Computed values

Cs1 Mo2 O8 Pu1 [P-3m1] was studied in r²SCAN, where its distance to the convex hull equals 23 meV atom⁻¹, its atomization energy per atom equals 5.68 eV per atom, its calculated density equals 4.40 g cm⁻³ and its formation energy with SOC equals -2.495 eV per atom.

Mobile holes (h⁺) in Ba1 Ca6 O17 V4 [R-3m] was studied in HSE06 + SOC (remark: The holes are so heavy that they may hop rather than move in bands, which the calculation assumes), where its thermoelectric power (TEP) at 600 K with doping of 1e+18 per cubic centimetre equals 784 uV/K, its thermoelectric power (TEP) at 600 K with doping of 1e+19 per cubic centimetre equals 586 uV/K, its thermoelectric power (TEP) at 600 K with doping of 1e+20 per cubic centimetre equals 387 uV/K and its thermoelectric power (TEP) at 600 K with doping of 1e+21 per cubic centimetre equals 181 uV/K.

Ag1 Ba1 Ga1 Zn2 [C2] was studied in GGA-PBEsol, where its cell volume per atom equals 22 Å³ per atom.

Within r²SCAN, Bi1 In1 O3 [Pnma] is found to have a percentage lattice strain Δa/a at 1% volume dilatation of 0.28, a percentage b-axis strain at 1% volumetric strain of 0.39 and an axial strain εc (%) at a volume strain of 1% of 0.33.

TiRh3 [P63/mmc] was studied in r2SCAN+SOC, where its cell volume per atom equals 14 Å³ per atom. Experimentally, TiRh3 (Pm-3m) has a volume of 13.96 Å³/atom (diffraction).

Within r2SCAN+D3(BJ)-ATM, gallium-site tin (6-fold site) in Cu2 Ga9 Y3 [C2/m] (1 in 18) is found to have a D(E) averaged from about 0.4 eV below to about 0.4 eV above EF of 0.289 states/eV per atom.

Within rVV10, S2 Se2 Ti1 W1 [P-3m1] (at 6 GPa) is found to have a minimum optical phonon frequency ω_min at the Γ point (imaginary modes negative) of 47.62 cm-1.

Within r²SCAN, AgMnOSe [P4/nmm] is found to have a slope of ln(magnetic moment) vs. ln(volume) of 0.44 and an inverse volume compressibility of 72.3 GPa.

Within PET-OMat-S (machine-learned potential), Ag9 Fe1 Zn2 [P4/mmm] is found to have a cell volume per atom of 17 Å³ per atom.

Within r2SCAN and r2SCAN+rVV10, LaInGeS4 [P21] is found to have a maximum Pockels coefficient r_max of 3.62 pm/V, a largest product of the cubed refractive index and the Pockels coefficient of 67.7 pm/V and a maximum electro-optic figure of merit n³r/ε (ε along the field) of 4.08 pm/V.

Within r²SCAN, Be1 F5 Tl3 [I4/mcm] is found to have a m*_DOS (electrons) of 0.87 m₀, an effective density of states in the conduction band at 300 K of 2e+19 per cm³, a splitting between the lowest and second-lowest conduction bands of 0.79 eV, an effective mass of holes of 1.5 m₀, a valence band DOS mass of 2.9 m₀ and an effective density of states in the valence band at 300 K of 1.2e+20 per cm³.

Within r²SCAN, Ga1 Ge2 Na1 O6 [C2/c] is found to have a hole effective mass along b of 2.9 m₀, a mh* at 6° from [10−1] of 4.1 m₀ and a mh* at 28° from [101] of 5.4 m₀.

amorphous Co73Ge13Zr9B5 was studied in r²SCAN (remark: a learned potential made the glass), where its harmonic phonon specific heat at 500 K equals 0.394 J/g·K and its harmonic phonon specific heat at 600 K equals 0.398 J/g·K.

Br6 Ca1 K1 Np1 [P-31c] was studied in r2SCAN+U, where its distance to the convex hull equals 24 meV atom⁻¹ and its calculated density equals 3.84 g cm⁻³.

Within r2SCAN+rVV10, TiTaTe4 [P-3m1] is found to have a Ti 3d projected DOS at the Fermi level (states/eV per Ti atom) of 1.17, a Ta 5d projected DOS at the Fermi level (states/eV per Ta atom) of 1.51, a Te 5s projected DOS at the Fermi level (states/eV per Te atom) of 0.012 and a Te 5p projected DOS at the Fermi level (states/eV per Te atom) of 0.19.

Within r2SCAN+rVV10, Cd1 Cs2 Sb2 Sr1 [Pmc21] is found to have an energy offset between the first and second valence bands of 0.02 eV.